Mo3AlGa2Sb3 [Fmm2], (100)-plane biaxial strain: -2.4% by r²SCAN -> min. optical phonon freq. at Γ (imag. as negative) 108.3 cm⁻¹
lutetium monosilicide [Cmcm] by MS-B86bl -> V/N 20 Å^3/atom
ScBiSb2Se2Te4 [Pm] by SevenNet-0+D3(BJ) (machine-learned potential) -> formation energy -0.5 eV/atom
InP, S migration by the vacancy mechanism, zinc-blende, on P's site, paired with a vacancy of P, charge 0 by CCSD(T) embedded in RPA+ (remark: The program warned of gap_may_close; The region's orbitals weren't clearly set apart from the rest in both structures, so the two regions may not be alike; The program warned of embedding_orbital_count_uncertain and gap_may_close; this method missed its lab check) -> Em (3D) 2.17 eV
Mg2SnSiP4 [I-4], Sn vacancy by r2SCAN with HSE06 band edges (remark: further charges may be stable) -> number of unpaired electrons in the +2 charge state 0.00, number of unpaired electrons in the +1 charge state 1, number of unpaired electrons in the 0 charge state 0.00, number of unpaired electrons in the -3 charge state 1
TaNbMo8 [Cmmm], (001)-plane biaxial strain: +2% by r²SCAN -> min. optical phonon freq. at Γ (imag. as negative) 102.3 cm⁻¹
Na2MnP5O15 [P2_1/m] by HSE06 -> clamped-ion dielectric permittivity ε(∞) 2.47, refractive index n 1.57, double refraction 0.032, below-bandgap Fresnel reflectance 0.049, electronic polarizability 23.5 Å³ per formula unit
Ga2VO4 [Imma] by r2SCAN+U -> √⟨u_a²⟩ of Ga at 298 K 0.064 Å, r.m.s. amplitude of vibration of gallium parallel to the b axis at 298 K 0.061 Å, u_rms of Ga along c at 298 K 0.059 Å, √⟨u_a²⟩ of V at 298 K 0.064 Å, r.m.s. amplitude of vibration of vanadium parallel to the b axis at 298 K 0.058 Å, u_rms of V along c at 298 K 0.057 Å
SrMgZn3 [P42/mmc] by r²SCAN -> unscreened Drude ħω_p 6.40 eV, lowest principal unscreened plasma frequency 5.33 eV, lowest bulk plasmon energy 11.02 eV, −ε1/ε2 at 633 nm 1.0, solar absorptance of an opaque sample 23 %, visible light transmission (VLT) through a 10 nm film 32 %
LiTlI4 [I-4] by r2SCAN+rVV10 -> me* in the ab plane 0.74 m₀, electron effective mass along the c axis 1.3 m₀
CaMg2Ga2 [C2/m] by r²SCAN -> Ca 3d PDOS at EF (states/eV/Ca atom) 0.51, Ga 4s PDOS at EF (states/eV/Ga atom) 0.050, Ga 4p PDOS at EF (states/eV/Ga atom) 0.40
Cs2PbTe2 [Ibam], (001)-plane biaxial strain: -1.2% by PBEsol (remark: doubtful) -> electron band mass 1.20 m₀
Ta3RuN4 [P-6m2] by rev-vdW-DF2 -> formation energy -0.8 eV/atom
fcc Cu(100)/rhombohedral CaMgC2O6(10-14) interface by r2SCAN+rVV10 (remark: this method failed a lab check: work of separation) -> separation work 0.59 J/m2
Li2SrCaSb2 [P-3m1] by r2SCAN+rVV10 -> me* in the ab plane 0.32 m₀, electron effective mass along the c axis 0.91 m₀
Mg3Hf2TiIr3Al3 [Imm2], -0.75% biaxial strain in the (001) plane by HSE06 -> calculated minimum direct band gap 1.808 eV
Hf4Zr4In3 [Immm] by r²SCAN -> spectral extent of optical hyperbolicity 0.00 eV, mean interband ε″ (800–2500 nm) 35
FrRaNbS4 [P2_1/m] by r2SCAN+rVV10 -> ⟨V_Bader⟩(Fr) 43.3 Å³, ⟨V_Bader⟩(Ra) 30.9 Å³, ⟨V_Bader⟩(Nb) 14.1 Å³, ⟨V_Bader⟩(S) 35.6 Å³
Y4SiSe3 [Cmmm] by r²SCAN -> formation energy -1.8 eV/atom
Zr4Nb4Sn3Ge [Amm2] by r²SCAN -> mean interatomic distance between germanium and its 9 nearest neighbouring atoms 2.867 Å
C12H8Cl2N2 [P2_1/c] by r2SCAN+rVV10 -> V/N 11 Å^3/atom; vs lab value: volume = 11.32 Å³/atom (100 K, diffraction)
Tb3Os4Ge13 [Pm-3n] by r²SCAN -> minimum Os–Ge interatomic distance 2.49 Å, distance between nearest germanium atoms 2.60 Å, minimum Tb–Os interatomic distance 3.19 Å
ScPtGaAl, slab model of the (110) surface, thickness t ≈ 12 Å (ordered-cell indices), Ti substitution at the outermost Sc sites by PBEsol -> mean nearest-neighbour distance 2.541 Å, thickness between the outermost atoms 9.914 Å, nearest-neighbor distance between a substituted site and the rest of the film 2.486 Å
Hf2Rh9Sn [P4/mmm] by r²SCAN -> imaginary part of the interband dielectric function at 0.5 eV 81, imaginary part of the interband dielectric function at 0.75 eV 57, imaginary part of the interband dielectric function at 1 eV 59, imaginary part of the interband dielectric function at 1.25 eV 49, imaginary part of the interband dielectric function at 1.5 eV 42, imaginary part of the interband dielectric function at 2 eV 20